First-principles data

compound & space group & method & average volume per atom [Å³/atom] & measured \\
\hline
ordered In0.5Ga0.5Te & R3m & rVV10 & 34.2 & - \\
ZrPdAl2 & Cmcm & r²SCAN & 17.0 & - \\
SrMn3Sb2O9 & P63/mcm & r²SCAN+U & 13.2 & - \\
TlBr2Cl & Pnna & r²SCAN+rVV10 & 29.8 & - \\
In5Ga5Sn & P-6m2 & r²SCAN & 23.3 & - \\
Tl2RuCl2Br4 & C2/m & MACE-MPA-0 (machine-learned potential) & 32.1 & - \\
AgSbO3 & Fd-3m & r²SCAN & 13.6 & volume = 13.44 Å³/atom (298 K, diffraction) \\
ZrMoGe2Sb2 & P4mm & HISS & 19.0 & - \\